{"compound": "Dion–Jacobson layered perovskite RbSr2Ta3O10", "method": "HSE06", "V/N [A^3/atom]": 14.8}
{"compound": "Rb2IrAs2", "space_group": "Amm2, orthorhombic", "method": "r2SCAN", "V/N [A^3/atom]": 30.0}
{"compound": "shandite-type Ni3Sn2S2", "space_group": "R-3m, rhombohedral", "experimental value": "volume = 16.19 Å³/atom (diffraction)", "method": "PET-OMat-S (machine-learned potential)", "V/N [A^3/atom]": 16.6}
{"compound": "SnSb", "space_group": "P-3m1, trigonal", "experimental value": "SnSb (Fm-3m): volume = 28.79 Å³/atom (diffraction)", "method": "vdW-DF-cx", "V/N [A^3/atom]": 32.9}
{"compound": "Cs2KGaP2", "space_group": "Ibam", "method": "r2SCAN", "V/N [A^3/atom]": 32.8}
{"compound": "NaSrP", "space_group": "P63/mmc, hexagonal", "method": "LAK", "V/N [A^3/atom]": 25.2}
{"compound": "In2HfF6", "space_group": "P-3m1, trigonal", "method": "PBE", "V/N [A^3/atom]": 24.8}
{"compound": "RaSrZr2O6", "space_group": "P4/mmm, tetragonal", "method": "r2SCAN+rVV10", "V/N [A^3/atom]": 14.7}
{"compound": "CuFeS2", "space_group": "P21/c, monoclinic", "experimental value": "CuFeS2 (I-42d): volume = 18.22 Å³/atom (diffraction)", "method": "r2SCAN", "V/N [A^3/atom]": 18.5}
{"compound": "Y4Ru3Cl2", "space_group": "I4/mmm, tetragonal", "method": "r2SCAN+rVV10", "V/N [A^3/atom]": 20.7}
{"compound": "KI3Br2", "space_group": "P21/m, monoclinic", "method": "r2SCAN", "V/N [A^3/atom]": 45.2}
{"compound": "Pb3Re2O8F4", "space_group": "C2, monoclinic", "method": "r2SCAN+rVV10", "V/N [A^3/atom]": 16.0}
{"compound": "WMoC", "space_group": "I-4m2", "method": "PBEsol", "V/N [A^3/atom]": 12.1}
{"compound": "SrEuSe2", "space_group": "R-3m, rhombohedral", "method": "r2SCAN+rVV10", "V/N [A^3/atom]": 29.4}
{"compound": "tetragonal SiS2", "space_group": "I-42d", "system": "-3% biaxial strain in the (001) plane", "experimental value": "unstrained SiS2 (I-42d): volume = 21.34 Å³/atom (diffraction)", "method": "PET-OMat-S (machine-learned potential)", "V/N [A^3/atom]": 22.6}
{"compound": "RuRh8", "space_group": "I4/mmm, tetragonal", "method": "r2SCAN", "V/N [A^3/atom]": 13.7}
{"compound": "Ni3Ga2Ge", "space_group": "P6/mmm, hexagonal", "method": "r2SCAN", "V/N [A^3/atom]": 13.9}
{"compound": "LiAgCoF6", "space_group": "Pc, monoclinic", "method": "r2SCAN", "V/N [A^3/atom]": 11.9}
{"compound": "L10 PdAu", "space_group": "P4/mmm, tetragonal", "method": "PET-OMAD-S (machine-learned potential)", "V/N [A^3/atom]": 15.7}
{"compound": "SrPb3GeSe5", "space_group": "R3m, rhombohedral", "method": "r2SCAN+rVV10", "V/N [A^3/atom]": 27.9}
{"compound": "InAlN2", "space_group": "R-3m", "system": "-1% biaxial strain in the (0001) plane", "method": "PBE", "V/N [A^3/atom]": 10.6}
{"compound": "LaIr3Ga2", "space_group": "P6/mmm", "method": "r2SCAN", "V/N [A^3/atom]": 17.7}
{"compound": "MgHgS2", "space_group": "P-4m2, tetragonal", "system": "biaxially strained by +1% in the (001) plane", "method": "PBEsol", "V/N [A^3/atom]": 24.0}
{"compound": "CsZnInCl4", "space_group": "Pnma, orthorhombic", "method": "r2SCAN+rVV10", "V/N [A^3/atom]": 29.5}
{"compound": "BaLaMgRuO6", "space_group": "R3, rhombohedral", "method": "r2SCAN", "V/N [A^3/atom]": 12.7}
{"compound": "NaCl-type SrTe", "method": "r2SCAN", "V/N [A^3/atom]": 37.7}
{"compound": "orthorhombic HfV2", "space_group": "Imma, orthorhombic", "experimental value": "HfV2 (Fd-3m): volume = 16.87 Å³/atom (diffraction)", "method": "PBE", "V/N [A^3/atom]": 16.4}
{"compound": "Y2O3", "space_group": "P42/nnm, tetragonal", "experimental value": "Y2O3 (Ia-3): volume = 14.89 Å³/atom (diffraction)", "method": "SevenNet-l3i5 (machine-learned potential)", "V/N [A^3/atom]": 15.4}
{"compound": "4H-BaCrO3", "space_group": "P63/mmc, hexagonal", "method": "r2SCAN+U", "V/N [A^3/atom]": 12.8}
{"compound": "HfTaC", "space_group": "P3m1, trigonal", "method": "LDA", "V/N [A^3/atom]": 14.3}
{"compound": "Mg3GaN3", "space_group": "R3m, rhombohedral", "method": "r2SCAN", "V/N [A^3/atom]": 12.1}
{"compound": "B1 PbTe", "system": "biaxially strained by -0.5% in the (110) plane", "experimental value": "unstrained PbTe (Fm-3m): volume = 33.60 Å³/atom (diffraction)", "method": "GFN1-xTB (tight binding)", "V/N [A^3/atom]": 30.0}